Computed values

r²SCAN+rVV10 gives orthorhombic NpUO2F4 (space group Pmc21, No. 26) a net magnetic moment μ of 0.6 μB per atom. r²SCAN+D4 gives β-hafnium nitride iodide a minimum energy spacing between the highest and second-highest valence bands near the band edge of 0.00 eV, a lowest hole effective mass in any crystal direction of 0.51 m_e, a largest principal effective mass of holes of 4.16 m_e, a separation ΔE between the top valence band and the next lower band at the hole band edge of 0.00 eV and a hole effective mass averaged in the layer plane of 0.51 m_e. revTPSS gives CaPd2As2 (space group I4/mmm) (on the lattice of CaFe2As2) a density of electronic states g(E) within roughly 0.2 eV on either side of the Fermi level of 0.400 states/eV per atom. PET-MAD-S 1.6 (machine-learned potential) predicts that Ag2InSn (space group P-6m2) has a bulk modulus of 61 GPa. HSEsol gives tetragonal sodium magnesium antimonide (NaMgSb) (space group P4/nmm, No. 129) a formation enthalpy of -0.6 eV per atom. PBEsol gives wurtzite aluminium nitride ((0001)-plane biaxial strain: +2%, cell clamped out of plane) an average nearest-neighbor distance of 1.921 Å, a minimum first-shell coordination distance d_min of Al of 1.921 Å and a distance from Al to its farthest first-shell neighbor of 1.922 Å. r²SCAN predicts that rhombohedral iron beryllium silicide (Fe5Be2Si3) (space group R-3m, No. 166) has a net magnetic moment μ of 0.2 μB per atom. rVV10 predicts that a 2D sheet of orthorhombic BAs (boron monoarsenide) (space group Fmm2, No. 42) (2 ML) (remark: doubtful: the cell's symmetry or starting geometry may have kept it from a lower structure) has a cleavage energy E_cl of 0.3 J m⁻². Boltzmann equation in PET-MAD, on a structure that the potential relaxed and DFT didn't gives Ba2CdAs2 (space group Cmc21) (temperature: 300) a MLIP-BTE ⟨κ_lat⟩ at 300 K of 1.16 W/(m·K), a phonon thermal conductivity in the direction of highest conductivity at 300 K from Boltzmann transport calculations with an ML potential of 1.61 W/(m·K), a smallest eigenvalue of κ_lat (ML potential, phonon BTE, T = 300 K) of 0.80 W/(m·K), a highest-to-lowest directional ratio of lattice thermal conductivity κ_l at 300 K obtained by solving the BTE with a machine learning potential (MLP) of 2.02, an orientation-averaged phonon thermal conductivity at 300 K excluding phonon-isotope scattering (BTE with MLIP force constants) of 1.17 W/(m·K) and an average phonon linewidth-to-frequency ratio at 300 K from the Boltzmann transport equation with a machine-learned interatomic potential of 2.7 %. PBE predicts that RuWMo2 (space group Fm-3m) (on the lattice of TaWMo2) has a density of electronic states g(E) within roughly 0.2 eV on either side of the Fermi level of 1.412 states/eV per atom and a Fermi-surface average of v_F of 3.528 10⁵ m/s. MACE-MPA-0 (machine-learned potential) gives tetragonal Mo-Ru-Ni-Al compound MoRuNiAl (space group P4mm, No. 99) a Voigt–Reuss–Hill shear modulus of 89.47 GPa, a polycrystalline Young's modulus (Hill) of 232.7 GPa, an elastic stiffness constant C11 of 323.6 GPa, an elastic stiffness constant C12 of 103.7 GPa, an elastic stiffness constant C13 of 159.7 GPa and an elastic stiffness constant C33 of 255.0 GPa. PBEsol predicts that hexagonal LiO (space group P63/mmc) (at 4.5 GPa) has a dilatation ΔV/V of -5.087 %. PBEsol predicts that hexagonal cadmium monosulfide has a unit cell dimension a of 4.131 Å, a c-axis lattice parameter of 6.721 Å, a crystal density of 4.831 g/cm³, an average nearest-neighbor distance of 2.525 Å and a minimum nearest-neighbour distance for Cd of 2.525 Å. Measurements on it find a = 4.136, c = 6.714 Å and a density of 4.82 g/cm³ (greenockite, hexagonal). r²SCAN with independent particles and HSE06's gap gives BiScKr2F6 (space group Fm-3m) (gap: HSE06, wavelength: 193, thickness: 500) an electronic contribution to the relative permittivity at the independent-particle level of 2.78. PBEsol gives MoSi2-type AlAu2 a volume of 16 Å3/atom. HSE06 gives CdGeSiO5 (space group C2/c) a formation enthalpy of -2.0 eV per atom. r²SCAN+rVV10 gives trigonal potassium niobium vanadium oxide (K10Nb10V6O45) (space group P-3m1, No. 164) a crystal density of 3.77 g/cm³, a decomposition energy ΔE_d (compound minus competing phases) of 37 meV/atom and a cohesive energy per atom of 6.02 eV per atom. LDA predicts that tetragonal Ta-W compound TaW (space group P4/nmm, No. 129) (superlattice with a 4 + 4 repeat) has a density of electronic states g(E) within roughly 0.4 eV on either side of the Fermi level of 0.629 states/eV per atom. GW (G₀W₀@PBE) predicts that α-MgH2 (space group P42/mnm) has a calculated minimum direct band gap of 6.642 eV. PBEsol+DMFT at 600 K with a fixed double counting predicts that orthorhombic Mg-Co-Zn compound MgCoZn (space group Imma, No. 74) has a share of the density of states projected onto magnetic ions at the poorer gap edge in dynamical mean-field theory (0 if there is no gap or a wide band sets it) of 0.0 %. r²SCAN predicts that orthorhombic gold tantalum sulfide (AuTaS3) (space group Cmcm, No. 63) has a volume of 19 Å3/atom. r²SCAN+rVV10 predicts that rhombohedral lanthanum phosphide (La2P) (space group R-3m, No. 166) has a formation enthalpy of -1.1 eV per atom. PBEsol gives fcc iridium (space group Fm-3m, No. 225) a bulk modulus of 391 GPa. Measurements on Ir (Fm-3m) find a bulk modulus of 355 GPa (fcc, 300 K). r²SCAN gives monoclinic Sc-Rh-Zn compound Sc2Rh9Zn9 (space group C2/m, No. 12) a volume of 14 Å3/atom. r²SCAN gives trigonal platinum gallium aluminum silicide (Pt3Ga2Al3Si) (space group P3m1, No. 156) a solar absorptance α_s (flat surface) of 22 %, a plasmonic figure of merit −ε′/ε″ at 532 nm of 2.30, a reflectivity R(λ = 532 nm) of 76 %, a T_vis (daylight, 10 nm thick film) of 60 % and a difference in reflectivity between polarization directions at a wavelength of 532 nm of 7 points. LDA predicts that monoclinic Ni2Cl3Br (space group C2/m, No. 12) (remark: doubtful) has a CBM effective mass of 1.10 m_e. r²SCAN gives triclinic cesium potassium tantalum sulfide (CsKTa2S6) (space group P1, No. 1) a net magnetic moment μ of 0.0 μB per atom. SCAN predicts that beta-carborundum (pressurized to 10 GPa) has a volume of 10 Å3/atom. In the lab, SiC (F-43m) at ambient pressure shows a volume of 10.35 Å³/atom (diffraction). r²SCAN+rVV10 predicts that MgMn4Se5 (space group P63/mmc) has a net magnetic moment μ of 0.0 μB per atom. PBE gives GeSi5 (space group I-4m2) a lowest optical-branch frequency at the BZ center (negative for an imaginary mode) of 111.7 cm-1. r²SCAN predicts that Li3MgNpO6 (space group C2) has a formation enthalpy of -2.6 eV per atom. HSE06 gives hexagonal scandium gallium oxide (ScGaO3) (space group P63/mmc, No. 194) a calculated band-gap energy of 4.7 eV.